La2Pt4InSn [P-3m1]
functional: DFT-r2SCAN
volume per atom: 22.1 Å^3/atom

InGa4P3As2 [I-4m2]
functional: r²SCAN+SOC
volume per atom: 22.2 Å^3/atom

RbLiBaF4 [Cmcm]
functional: DFT-r2SCAN
volume per atom: 15.7 Å^3/atom

PdNi2 [P-3m1]
functional: DFT-PBEsol
volume per atom: 12.0 Å^3/atom

Ni$_2$LaMgP$_2$ [P$\bar{3}$m1, No. 164], -1.5% biaxial strain parallel to (11$\bar{2}$0)
functional: DFT-PBEsol
volume per atom: 15.3 Å^3/atom

Ni$_5$Ag$_2$ [I4/mmm, No. 139]
functional: DFT-r2SCAN
volume per atom: 12.5 Å^3/atom

TaCu2In [Fm-3m]
functional: DFT-HSE06
volume per atom: 15.4 Å^3/atom

Y2MgCu3 [P-3m1]
functional: DFT-r2SCAN
volume per atom: 19.1 Å^3/atom

In$_4$Y$_4$La$_3$ [Immm, No. 71]
functional: DFT-r2SCAN
volume per atom: 32.3 Å^3/atom

Cs12Ag5BiCuTa5Te24 [F222]
functional: r²SCAN+rVV10
volume per atom: 40.0 Å^3/atom

TaV2B6 [P6/mmm]
functional: DFT-r2SCAN
volume per atom: 8.3 Å^3/atom

ZnHfF6 [Fm-3m]
functional: DFT-r2SCAN
volume per atom: 16.2 Å^3/atom

Au$_2$Sr$_2$PAs [P$\bar{6}$m2, No. 187], uniaxial strain ε = +2.4% along [11$\bar{2}$0]
functional: WC
volume per atom: 23.8 Å^3/atom

titanium dioxide-II
functional: MACE-MPA-0 (machine-learned potential)
volume per atom: 10.6 Å^3/atom
expt.: TiO2 (P42/mnm): volume = 10.39 Å³/atom (300 K, diffraction)

MgCd2ZnO4 [R3m]
functional: DFT-r2SCAN
volume per atom: 13.9 Å^3/atom

NdFeGe2O7 [P21/c]
functional: r²SCAN+U
volume per atom: 12.6 Å^3/atom

C$_{28}$H$_{22}$Ag$_2$Cl$_2$O$_8$ [P$\bar{1}$, No. 2]
functional: r²SCAN+rVV10
volume per atom: 9.9 Å^3/atom

C$_{14}$H$_{18}$BrNO$_4$S [P2$_1$, No. 4]
functional: r²SCAN+rVV10
volume per atom: 9.7 Å^3/atom

calcium zirconate [Pnma, No. 62]
functional: DFT-r2SCAN
volume per atom: 12.0 Å^3/atom
expt.: volume = 12.87 Å³/atom (diffraction)

CdPoO$_3$ [R3c, No. 161]
functional: DFT-r2SCAN
volume per atom: 15.0 Å^3/atom

CrWB$_2$ [I4$_1$md, No. 109]
functional: DFT-r2SCAN
volume per atom: 9.4 Å^3/atom

CuPd$_2$Hf [I4/mmm, No. 139]
functional: DFT-PBEsol
volume per atom: 15.0 Å^3/atom

HgPb$_2$SSe$_2$ [Cmc2$_1$, No. 36]
functional: DFT-r2SCAN
volume per atom: 28.7 Å^3/atom

Tl$_2$CdSiSe$_4$ [I$\bar{4}$2m, No. 121]
functional: PET-OMat-S (machine-learned potential)
volume per atom: 28.6 Å^3/atom